Calculated properties

amorphous B0.8La0.2O1.5 on GaN; r2SCAN meta-GGA (remark: a learned potential made the glass); density of the dielectric 3.041 g/cm^3; high-frequency dielectric constant of the insulator 2.579
monoclinic CaAg2PuCl8 [P2/m, No. 10]; r2SCAN+U; magnetic moment 0.00 μB per atom
La2GeBr2 [P-3m1], +3.38% shear strain between [1-100] and [11-20]; rev-vdW-DF2 (remark: doubtful: the gap is so narrow that the bands may be inverted); directional harmonic mean hole mass ⟨1/mh*⟩⁻¹ 0.891 m_e
orthorhombic Cu2SiS2Te [Imm2, No. 44], in the unit cell of Cu2GeS2Te; PBE0; calculated direct band gap 2.514 eV
Na4Al3Ge3O12I [P-43n]; r2SCAN meta-GGA; energy above the convex hull 0.0 meV atom⁻¹; crystal binding energy relative to isolated atoms 5.07 eV/atom; mass density 3.05 g/cm^3; ΔEf with SOC -2.370 eV/atom
orthorhombic lead(IV) oxide [Pnnm, No. 58], P = 1.5 GPa; MACE-MPA-0 (machine-learned potential) (remark: without LO-TO splitting); highest-frequency Γ mode without LO–TO splitting 608 cm-1 [observed: PbO2 (P42/mnm) at ambient pressure: highest zone-centre phonon 653 cm⁻¹ (Raman)]
orthorhombic aluminium thiophosphate [P222, No. 16]; r2SCAN+rVV10 shifted to the HSE06 gap; lowest photon energy with direct absorption coefficient α_dir ≥ 1 μm⁻¹ 3.99 eV; calculated absorption onset energy minus bandgap 0.32 eV; lowest photon energy with direct absorption coefficient α_dir ≥ 10 μm⁻¹ 4.99 eV; 589 nm absorption coefficient due to k-conserving transitions 0.00 per μm; theoretical maximum power conversion efficiency of a 0.5 μm thick solar cell from direct absorption 0.0 %
cubic Ta3NiAl2N [Fd-3m, No. 227]; r2SCAN meta-GGA; reflectivity at 450 nm 46 %; reflectivity at 550 nm 51 %; reflectivity at 633 nm 53 %; reflectivity at 650 nm 53 %